In the laboratory, DyAsTe (Pnma, Z = 4, 153 K) shows a cell volume of 296.5 Å³. In the laboratory, DyNi3Al9 (R32, hexagonal axes, 78 atoms per cell, single crystal, single-crystal X-ray diffraction) shows a cell volume of 1252 Å³. According to lab measurements, C6H4O7N2 (P21, Z = 2, 153 K, diffraction) has a cell volume of 364.7 Å³. In the laboratory, Ti3Sb (A15, Pm-3n, 8 atoms per cell) shows a cell volume of 142.5 Å³. In the laboratory, KNO3 (III, R3m, hexagonal axes, 15 atoms per cell, 364 K, metastable, quenched state) shows a cell volume of 238.7 Å³. According to lab measurements, H5C6IO (P212121, 52 atoms per cell, 208 K, diffraction) has a cell volume of 658.2 Å³. In the laboratory, SrWO4 (scheelite, I41/a, Z = 4) shows a cell volume of 350.7 Å³. In the laboratory, LiYbF4 (scheelite, I41/a, 24 atoms per cell) shows a cell volume of 279.1 Å³. According to lab measurements, Ti3O5 (C2/c, Z = 4, 300 K, diffraction) has a cell volume of 341.7 Å³. In the laboratory, PdSe (P42/mbc, Z = 24, 153 K, diffraction) shows a cell volume of 935.9 Å³. According to lab measurements, C7BrF4N (Pna21, Z = 4, 180 K, X-ray diffraction) has a cell volume of 745.6 Å³. In the laboratory, Ti2Ga (B8_2, P63/mmc, Z = 2) shows a cell volume of 96.88 Å³. According to lab measurements, ZnH18C6P2O8 (C2/c, Z = 4, 120 K, diffraction) has a cell volume of 1346 Å³. In the laboratory, Si (Fd-3m, 8 atoms per cell) shows a cell volume of 160.5 Å³. According to lab measurements, Eu2O2S (hexagonal, P-3m1, 5 atoms per cell) has a cell volume of 86.64 Å³. In the laboratory, Tb (cph, P63/mmc, 2 atoms per cell) shows a cell volume of 63.98 Å³. According to lab measurements, Ba3ZnNb2O9 (1:2 ordered hexagonal perovskite, P-3m1, 15 atoms per cell) has a cell volume of 205.5 Å³. According to lab measurements, Sr5Co2N4 (P4/ncc, Z = 4, 295 K, diffraction) has a cell volume of 936 Å³. According to lab measurements, CdC6O3N9H15 (Cc, Z = 4, 296 K, diffraction) has a cell volume of 1302 Å³. According to lab measurements, C10H5ClO3 (P-1, 38 atoms per cell, 100 K, diffraction) has a cell volume of 419.9 Å³. According to lab measurements, PbMoO4 (scheelite, I41/a, 24 atoms per cell, 298 K) has a cell volume of 358.4 Å³. According to lab measurements, MgMnGe (P4/nmm, Z = 2, diffraction) has a cell volume of 103.3 Å³. In the laboratory, MoRh3 (ε, MgCd3 type, P63/mmc, 8 atoms per cell) shows a cell volume of 112.1 Å³. According to lab measurements, GdCuW2O8 (P-1, 24 atoms per cell, diffraction) has a cell volume of 303.2 Å³.